Calculated properties

SrMg2Zn3 (space group Cmcm, No. 63) | r2SCAN meta-GGA | Sr 4d PDOS at EF (states/eV/Sr atom) 0.70 | Zn 3d PDOS at EF (states/eV/Zn atom) 0.004
CaScNi4 (space group F-43m, No. 216) | r2SCAN meta-GGA | cell volume per atom 14.1 A^3/atom
AgAlGe2O6 (space group C2/c, No. 15), native germanium interstitial, in equilibrium with the phases into which the crystal would decompose | r²SCAN with HSE06 band edges (remark: further charges may be stable) | energy of formation for net charge +1 with the electron chemical potential at the VBM 4.95 eV | energy of formation for net charge 0 with the electron chemical potential at the VBM 7.53 eV
La5Ir2Pt2 (space group Cmce, No. 64) | r2SCAN meta-GGA | ρλ figure of merit along the worst transport axis 58.9 ×10⁻¹⁶ Ω m²
beta-titanium tribromide (space group P6_3/mcm, No. 193) | r²SCAN+U+rVV10 (remark: without LO-TO splitting) | highest phonon wavenumber at q = 0 (without LO–TO splitting) 291 cm^-1
RbNbO(AsO4)Cl (space group P4/nmm, No. 129) | r2SCAN meta-GGA | modulus of the niobium nuclear quadrupole coupling e²Qq/h 30.4 MHz | maximum niobium nuclear quadrupole resonance (NQR) frequency 5.06 MHz | electric field gradient (EFG) Vzz at arsenic nuclei 0.87 ×10²¹ V/m² | EFG asymmetry parameter η at the As site 0.00 | modulus of the arsenic nuclear quadrupole coupling e²Qq/h 6.53 MHz | maximum arsenic nuclear quadrupole resonance (NQR) frequency 3.27 MHz
Y3Rh3Ga8 (space group Immm, No. 71) | r2SCAN meta-GGA | highest phonon frequency ω_max 258 cm^-1 | phonon band centre 149 cm^-1 | Debye temperature from the mean phonon frequency 286 K | largest phonon DOS gap 0 cm^-1 | zero-point energy 27.7 meV/atom | cv at 298 K 0.294 kJ/(kg K)
Li2BaPtCl8 (space group P-1) | r²SCAN+rVV10 | cell volume per atom 23.9 A^3/atom
Ta2O5 (space group C2/m), -2.4% uniaxial strain along [100] | SevenNet-l3i5 (machine-learned potential) (remark: doubtful: it relaxed to a cell whose proportions differ from the given one's by over 8%) | cell volume per atom 18.2 A^3/atom; vs experimental value: unstrained Ta2O5 (Pmmm): volume = 12.73 Å³/atom (diffraction)
Si4Ge3Sn (space group R3m) | DFT (PBEsol) | lowest q = 0 optical phonon frequency ν_opt (minus sign if imaginary) 46.28 cm^-1
Zr2N2Se (space group P6_3/mmc, No. 194), native zirconium interstitial, in the growth that favours it most | r²SCAN with HSE06 band edges (remark: further charges may be stable) | defect formation energy at mid-gap 3.72 eV
Fr(NH3)NH2 (space group Pnma, No. 62) | r2SCAN meta-GGA | energy above the hull (EAH) 0.0 meV/atom | density 4.24 g/cm³ | DFT+SOC formation energy -0.368 eV per atom
Rh2PdSn (space group P4/mmm) | r2SCAN meta-GGA | real part ε1 of the complex permittivity for 633 nm light -7.0 | imaginary relative permittivity (2nk) at 633 nm 28
W3Mo4(110) slab (space group I4/mmm, No. 139) | r2SCAN meta-GGA | vacuum work function 4.64 eV
CoPt6Sn (space group P4/mmm, No. 123) | PET-OMat-S (machine-learned potential) | polycrystalline shear modulus in the Voigt-Reuss-Hill approximation 52.41 GPa | Young's modulus (Voigt–Reuss–Hill average) 144.7 GPa | elastic stiffness coefficient c11 256.1 GPa | elastic stiffness coefficient c12 176.7 GPa | elastic stiffness coefficient c13 174.4 GPa | elastic stiffness coefficient c33 246.5 GPa
Ga2AlP2Sb (space group P3m1), at 1.5 GPa | HSE06 hybrid DFT | calculated direct gap Eg,dir 0.606 eV
Li2Tl2PaSe4 (space group C2/m, No. 12) | r²SCAN+rVV10 | energy above the hull (EAH) 18 meV/atom | cohesion energy 4.02 eV per atom | density 6.89 g/cm³ | DFT+SOC formation energy -1.142 eV per atom
NASICON-type AgSn2(PO4)3, neutral oxygen vacancy, site 36f at 0.03 0.21 0.19, O-rich | r2SCAN meta-GGA | formation energy without structural relaxation 5.06 eV | change in net magnetic moment 0.0 μ_B
CaNi3PdB (space group P6/mmm, No. 191) | r2SCAN meta-GGA | first-neighbor distance r(Ni–B) 1.99 Å | first-neighbor distance r(Ni–Pd) 2.61 Å | first-neighbor distance r(Ca–Ni) 2.87 Å | first-neighbor distance r(Ca–Pd) 2.93 Å
Sr3Zn2In (space group P4/mmm, No. 123) | r2SCAN meta-GGA | real part ε1 of the complex permittivity for 633 nm light -7.6 | imaginary relative permittivity (2nk) at 633 nm 13
ordered MgSn0.5Ge0.5P2 (space group I-4, No. 82) | GLLB-SC (remark: doubtful) | CBM effective mass 0.50 m0
CaAg2TiF8 (space group P2/m, No. 10) | r2SCAN meta-GGA (remark: has imaginary modes) | frequency of the most unstable phonon mode -78 cm^-1 | highest phonon frequency ω_max 667 cm^-1 | highest zone-centre LO frequency 667 cm^-1
Ca2Ag3AsO6 (space group C2/m) | r²SCAN shifted to the HSE06 gap | calculated absorption onset relative to the band gap 0.77 eV | threshold energy for direct absorption of 10 per micrometer 4.01 eV | 589 nm absorption coefficient due to k-conserving transitions 0.00 per μm | maximum theoretical PV efficiency for a 0.5-micrometer-thick absorber (direct absorption only) 4.2 %
C10H10N4O8U (space group P-1) | HSE06 hybrid DFT | calculated minimum direct band gap 4.06 eV | calculated E_gap with SO coupling 3.89 eV | calculated lowest direct energy gap with spin–orbit effects 3.90 eV